Compound & Symmetry & Case & observed & Theory & Result \\
\hline
Zr₂MoO₁₂P₂ & Pbcn, #60 & - & - & r2SCAN+U & net moment 0.00 μB/atom \\
GaIn₅Se₆ & Cm, #8 & isolated sheet, 2 layers & - & PET-OMAD-S+D3(BJ) (machine-learned potential) & cleavage energy 0.50 J/m2 \\
GdBaSb & I4/mmm, #139 & - & - & PBE & density 6.28 g/cm³; energy above competing phases 14 meV/atom; cohesive energy 3.63 eV/atom; states at Fermi level 1.31 per eV per atom \\
AlPtLi₂ & F4̄3m, #216 & - & a = 5.996 Å (diffraction) & PBEsol & density 7.280 g/cm³; mean distance to the nearest neighbour 2.595 Å; lattice constant a 5.993 Å; mean distance from the Pt site to its 8 nearest neighbours 2.595 Å \\
GaCsS₂-mC16 & - & - & volume 30.83 Å³/atom (diffraction) & PBE & volume 33.1 Å³/atom \\
1T-HfS2 & P-3m1 & sheet, 2 layers & - & SevenNet-0+D3(BJ) (machine-learned potential) & cleavage energy 0.44 J/m2 \\
CdCl2 & - & sheet, two layers, turned 180°, Cl over Cl & - & HSE06 & theoretical smallest direct gap 5.229 eV \\
In₂PdLi & Fm3̄m, #225 & - & - & PET-OMAD-S (machine-learned potential) & shear modulus (Hill average) 25.79 GPa; Young's modulus (Hill average) 69.69 GPa; elastic constant C11 88.80 GPa; elastic constant C12 72.63 GPa; elastic constant C44 53.14 GPa; Poisson's ratio (Hill average) 0.351 \\
Li2HgSnTe4 & I-4 & - & - & r2SCAN with spin-orbit coupling & spin splitting at the conduction edge in r2SCAN 1 meV; Rashba coefficient of the conduction edge in r2SCAN 0.12 eV Å; share of the conduction edge's spins on one axis in r2SCAN 50 %; overall share of the conduction edge's spins on one axis in r2SCAN 50 %; valley splitting of the valence edge in r2SCAN 0.000 meV \\
ZnMnCrO4 & C2/c & element: Mn & - & r2SCAN+U+V (U and V by linear response) & largest moment of an atom by r2SCAN+U+V 3.43 μB \\
stishovite (SiO2) & P42/mnm & - & optical gap 8.75 eV (single crystal, 290 K, optical absorption threshold) & PBE & theoretical smallest direct gap 5.393 eV \\
Li₂Fe₂P₃O₁₁ & Cm, #8 & - & - & r2SCAN+U & largest atomic moment 3.98 μB; magnetisation 0.00 T; lead of parallel spins over the best other order -7 meV per magnetic atom \\
CaSrRbCl₅ & Fmmm, #69 & - & - & r2SCAN+rVV10 & energy of formation -2.71 eV/atom \\
Au₂Y & P6/mmm, #191 & - & Au2Y (I4/mmm): formation enthalpy -0.8768 eV/atom (high-temperature direct synthesis calorimetry) & PBE & energy of formation -0.78 eV/atom \\
InI & Cmcm, #63 & at 2 GPa & - & PBEsol & longest distance from I to its first shell of neighbours 3.310 Å; change in volume -7.349 % \\
ordered Mg₀.₂Zn₀.₈S₀.₂Se₀.₈ & Imm2, #44 & - & - & mBJ & theoretical smallest direct gap 3.067 eV \\